Calculated properties

* La3O4 [P-3m1]: PET-MAD, harmonic (on a structure that the potential relaxed and DFT didn't) upper-to-lower edge frequency ratio of the lowest phonon band gap (machine-learning potential, 1 if no gap) 1, MLIP zero-point energy E_ZPE 44.6 meV/atom, vibrational contribution to the entropy at T = 298 K (ML potential) 193.2 J/(mol K), constant-volume heat capacity C_V at 298 K (MLIP, harmonic approximation) 152.6 J/(mol K)
* La3ZrSb5 [P63/mcm]: PBEsol, harmonic ratio of upper to lower edge frequency of the lowest phonon band gap (PBEsol, 1 if no gap) 1, E_ZPE from PBEsol phonons 21.0 meV/atom, S_vib (298 K, PBEsol) 378.9 J/(mol K)
* rock salt KI, at p = 3 GPa: PET-OMAD-S (machine-learned potential) direction-averaged CLTE at 300 K 18.68 ppm/°C, macroscopic Grüneisen parameter at 300 K 1.325, heat capacity at 300 K under constant pressure 49.88 J/(mol K), entropy S at T = 298.15 K 95.82 J/(mol K) [measured: KI (Fm-3m) at ambient pressure: linear thermal expansion coefficient 43 10⁻⁶/K (313 K), heat capacity 52.93 J/(mol K) (298 K); KI (NaCl structure, Fm-3m) at ambient pressure: Grüneisen parameter 1.54 (from thermal data); KI (cubic, Fm-3m) at ambient pressure: standard entropy 106.3 J/(mol K) (298 K)]
* half-Heusler TiNiSn [F-43m]: DFT (PBEsol) wavenumber of the lowest-lying optical phonon at the Brillouin zone centre (negative if imaginary) 225.7 1/cm, direction-averaged CLTE at 300 K 8.464 ppm/°C, macroscopic Grüneisen parameter at 300 K 1.550, heat capacity at 300 K under constant pressure 69.81 J/(mol K), entropy S at T = 298.15 K 86.43 J/(mol K) [measured: linear thermal expansion coefficient 10.3 10⁻⁶/K (cubic half-Heusler, 295 K, temperature-dependent powder X-ray diffraction)]
* Y6NiI10 [P-1]: PBEsol, quasi-harmonic to first order, at constant pressure, with the electrons' part, if any PBEsol specific heat at constant pressure at 300 K 422 J/(mol K)
* rock salt KF: DFT (PBE) direction-averaged CLTE at 300 K 36.11 ppm/°C, macroscopic Grüneisen parameter at 300 K 1.624, heat capacity at 300 K under constant pressure 50.00 J/(mol K), entropy S at T = 298.15 K 69.06 J/(mol K) [measured: linear thermal expansion coefficient 31.7 10⁻⁶/K (NaCl structure, 300 K, dilatometer), Grüneisen parameter 1.45 (298 K, thermal expansion), heat capacity 49 J/(mol K) (298 K), standard entropy 66.55 J/(mol K) (298 K)]
* β-La: DFT (PBEsol) macroscopic Grüneisen parameter at 300 K 0.139, heat capacity at 300 K under constant pressure 25.96 J/(mol K), entropy S at T = 298.15 K 58.96 J/(mol K) [measured: La (Mg type): standard entropy 13.6 cal/(mol K) (298 K); La (P63/mmc): Grüneisen parameter 0.7; La (hexagonal, P63/mmc): heat capacity 27.9 J/(mol K) (293 K)]
* KYTe2 [R-3m]: DFT (PBEsol) wavenumber of the lowest-lying optical phonon at the Brillouin zone centre (negative if imaginary) 93.02 1/cm, direction-averaged CLTE at 300 K 17.60 ppm/°C, macroscopic Grüneisen parameter at 300 K 1.350, heat capacity at 300 K under constant pressure 99.48 J/(mol K), entropy S at T = 298.15 K 175.48 J/(mol K)
* Ho2AlGe2 [P4/mbm]: a learned potential, quasi-harmonic to first order, at constant pressure, on a structure that the potential relaxed and DFT didn't C_p at 300 K (MLIP) 121.5 J/(mol K)
* Be [P63/mmc], at p = 6 GPa: PET-OMAD-S (machine-learned potential) entropy S at T = 298.15 K 8.162 J/(mol K) [measured: Be (hcp, P63/mmc) at ambient pressure: standard entropy 9.5 J/(mol K) (298 K)]
* LuCo3B2 [P6/mmm]: DFT (PBEsol) direction-averaged CLTE at 300 K 7.431 ppm/°C, macroscopic Grüneisen parameter at 300 K 1.555, heat capacity at 300 K under constant pressure 126.54 J/(mol K), entropy S at T = 298.15 K 138.54 J/(mol K)
* Y4PdGa12 [Im-3m]: PBEsol, quasi-harmonic to first order, at constant pressure, with the electrons' part, if any PBEsol specific heat at constant pressure at 300 K 420 J/(mol K)
* Y4BiAs3 [Pm-3m]: PET-OMAD-S (machine-learned potential) direction-averaged CLTE at 300 K 7.835 ppm/°C, macroscopic Grüneisen parameter at 300 K 1.096, heat capacity at 300 K under constant pressure 193.52 J/(mol K), entropy S at T = 298.15 K 300.96 J/(mol K)
* Li5Sn [P6/mmm]: r²SCAN, harmonic, at constant volume C_v (r2SCAN, harmonic, T = 298 K) 132.0 J/(mol K)
* ZnCdTe2 [P-4m2]: DFT (PBEsol) direction-averaged CLTE at 300 K 6.867 ppm/°C, macroscopic Grüneisen parameter at 300 K 0.725, heat capacity at 300 K under constant pressure 97.28 J/(mol K), entropy S at T = 298.15 K 177.12 J/(mol K)
* CsCu3S2 [P-3m1], temperature: 300: self-consistent phonons (a learned potential corrected by r²SCAN+rVV10, on DFT's structure as the potential relaxed it when warm) S_vib (300 K, SCPH, r2SCAN-corrected MLIP) 232.2 J/(mol K), dynamical stabilization temperature (SCPH, r2SCAN-corrected potential) 0.0 K, anharmonicity measure σ^A at 300 K without zero-point motion (SCPH, r2SCAN-corrected potential) 0.27
* ThSn2 [Cmcm], element: Sn: PBEsol, harmonic ratio of upper to lower edge frequency of the lowest phonon band gap (PBEsol, 1 if no gap) 1, E_ZPE from PBEsol phonons 19.0 meV/atom, S_vib (298 K, PBEsol) 132.9 J/(mol K), average Sn vibrational frequency (PBEsol) 106 1/cm, PBEsol ⟨F⟩ of Sn 86 N/m, DFT-PBEsol per-axis ⟨u²⟩^(1/2) of Sn at T = 0 K 0.0388 angstrom
* FeSi-type RuSi [P213]: DFT (PBEsol) wavenumber of the lowest-lying optical phonon at the Brillouin zone centre (negative if imaginary) 162.7 1/cm, direction-averaged CLTE at 300 K 5.633 ppm/°C, macroscopic Grüneisen parameter at 300 K 1.416, heat capacity at 300 K under constant pressure 43.18 J/(mol K), entropy S at T = 298.15 K 44.80 J/(mol K)
* antiperovskite Ni3ZnN: PBEsol, quasi-harmonic to first order, at constant pressure PBEsol specific heat at constant pressure at 300 K 111.0 J/(mol K)
* ZrMoC2 [P-6m2]: PET-OMAD-S (machine-learned potential) wavenumber of the lowest-lying optical phonon at the Brillouin zone centre (negative if imaginary) 169.0 1/cm, direction-averaged CLTE at 300 K 5.753 ppm/°C, linear thermal expansivity normal to the c-axis at 300 K 6.803 ppm/°C, linear thermal expansion coefficient parallel to the c axis at 300 K 3.651 ppm/°C, macroscopic Grüneisen parameter at 300 K 1.741, heat capacity at 300 K under constant pressure 72.68 J/(mol K)
* Na5LiB6O12 [C2], element: Li: a learned potential, harmonic, on a structure that the potential relaxed and DFT didn't upper-to-lower edge frequency ratio of the lowest phonon band gap (machine-learning potential, 1 if no gap) 1.02, MLIP zero-point energy E_ZPE 100.3 meV/atom, vibrational contribution to the entropy at T = 298 K (ML potential) 418 J/(mol K), centroid of the Li partial VDOS from a machine-learned force field (MLFF) 268 1/cm, MLIP-predicted per-axis RMS thermal displacement of Li atoms at 298 K 0.179 angstrom
* NaTa(BO3)2 [R-3]: PBEsol, harmonic ratio of upper to lower edge frequency of the lowest phonon band gap (PBEsol, 1 if no gap) 1.04, E_ZPE from PBEsol phonons 94.4 meV/atom, S_vib (298 K, PBEsol) 169 J/(mol K)
* cubic KTaO3: PET-OMAD-S (machine-learned potential) wavenumber of the lowest-lying optical phonon at the Brillouin zone centre (negative if imaginary) 107.5 1/cm, direction-averaged CLTE at 300 K 6.905 ppm/°C, macroscopic Grüneisen parameter at 300 K 1.501, heat capacity at 300 K under constant pressure 102.50 J/(mol K), entropy S at T = 298.15 K 111.85 J/(mol K) [measured: linear thermal expansion coefficient 6.8 10⁻⁶/K (single crystal), Grüneisen parameter 1.4 (cubic perovskite, 298 K), heat capacity 100 J/(mol K) (powder, 303.15 K, differential scanning calorimetry)]
* Cs3SnF5 [Pm]: PBEsol, quasi-harmonic to first order, at constant pressure, with the electrons' part, if any PBEsol specific heat at constant pressure at 300 K 225.0 J/(mol K)